Computed values

GaAlP2 (I-42d) (at 300 K) was studied in r²SCAN, where its lattice thermal conductivity equals 46 W/(m K), its isotopically pure lattice thermal conductivity equals 47 W/(m K), its lattice thermal conductivity in 100 nm grains equals 12 W/(m K), its lattice thermal diffusivity equals 27 mm²/s, its isochoric heat capacity equals 1.72 MJ/(m³ K) and its heat capacity weighted anharmonic linewidth percent of frequency equals 0.46.
Within r²SCAN, NaGaO2 (R-3m) (at 300 K) is found to have a lattice thermal conductivity (a) of 15 W/(m K), a lattice thermal conductivity (b) of 15 W/(m K) and a lattice thermal conductivity (c) of 7.6 W/(m K).
InCrO₃ (R3̄) (at 600 K) was studied in r²SCAN+U, where its lattice thermal conductivity (a) equals 6.6 W/(m K), its lattice thermal conductivity (b) equals 6.6 W/(m K) and its lattice thermal conductivity (c) equals 7.1 W/(m K).
Sr₃SiO₅ (P4/ncc) (at 600 K) was studied in r²SCAN, where its lattice thermal conductivity equals 1.2 W/(m K), its isotopically pure lattice thermal conductivity equals 1.2 W/(m K), its lattice thermal conductivity in 100 nm grains equals 1.2 W/(m K), its lattice thermal diffusivity equals 0.45 mm²/s, its isochoric heat capacity equals 2.64 MJ/(m³ K) and its heat capacity weighted anharmonic linewidth percent of frequency equals 7.5.
Within r²SCAN, Y₃WO₆(BO₃) (P6₃) (at 300 K) is found to have a lattice thermal conductivity (a) of 2.1 W/(m K), a lattice thermal conductivity (b) of 2.1 W/(m K) and a lattice thermal conductivity (c) of 3.2 W/(m K).
ordered BaSe₀.₂S₀.₈ (Immm) (at 300 K) was studied in r²SCAN+rVV10, where its lattice thermal conductivity (a) equals 5.8 W/(m K), its lattice thermal conductivity (b) equals 5.6 W/(m K) and its lattice thermal conductivity (c) equals 4.5 W/(m K).
Within r²SCAN, CoGa₂S₄ (I4̄2m) (at 600 K) is found to have a lattice thermal conductivity of 8.1 W/(m K), an isotopically pure lattice thermal conductivity of 8.2 W/(m K), a lattice thermal conductivity in 100 nm grains of 4.7 W/(m K), a lattice thermal diffusivity of 4.2 mm²/s, an isochoric heat capacity of 1.95 MJ/(m³ K) and a heat capacity weighted anharmonic linewidth percent of frequency of 1.5.
ZnGeAsP (R3m) (at 600 K) was studied in r²SCAN (remark: metallic, and in good metals electrons carry most of the heat; the lattice part leaves out scattering by electrons, so may be too high), where its lattice thermal conductivity (a) equals 12 W/(m K), its lattice thermal conductivity (b) equals 12 W/(m K) and its lattice thermal conductivity (c) equals 5.8 W/(m K).
Within r²SCAN+U, VSb(PO₄)₂ (P2₁/m) (at 300 K) is found to have a lattice thermal conductivity of 3.4 W/(m K), an isotopically pure lattice thermal conductivity of 3.4 W/(m K), a lattice thermal conductivity in 100 nm grains of 2.6 W/(m K), a lattice thermal diffusivity of 1.6 mm²/s, an isochoric heat capacity of 2.12 MJ/(m³ K) and a heat capacity weighted anharmonic linewidth percent of frequency of 2.0.
Gd₂GeO₅ (P2₁/c) (at 600 K) was studied in r²SCAN, where its lattice thermal conductivity equals 1.4 W/(m K), its isotopically pure lattice thermal conductivity equals 1.4 W/(m K), its lattice thermal conductivity in 100 nm grains equals 1.3 W/(m K), its lattice thermal diffusivity equals 0.48 mm²/s, its isochoric heat capacity equals 2.82 MJ/(m³ K) and its heat capacity weighted anharmonic linewidth percent of frequency equals 6.1.
MgCrF4 (C2/c) (at 600 K) was studied in r²SCAN+U, where its lattice thermal conductivity equals 2.4 W/(m K), its isotopically pure lattice thermal conductivity equals 2.4 W/(m K), its lattice thermal conductivity in 100 nm grains equals 2.2 W/(m K), its lattice thermal diffusivity equals 0.73 mm²/s, its isochoric heat capacity equals 3.33 MJ/(m³ K) and its heat capacity weighted anharmonic linewidth percent of frequency equals 6.0.
Within r²SCAN, ZnSnP2 (P-4m2) (at 300 K) is found to have a lattice thermal conductivity of 48 W/(m K), an isotopically pure lattice thermal conductivity of 57 W/(m K), a lattice thermal conductivity in 100 nm grains of 14 W/(m K), a lattice thermal diffusivity of 29 mm²/s, an isochoric heat capacity of 1.64 MJ/(m³ K) and a heat capacity weighted anharmonic linewidth percent of frequency of 0.36. Experimentally, ZnSnP2 (I-42d) has a thermal conductivity of 4.2 W/(m K) (polycrystal, 300 K, flash thermal diffusivity).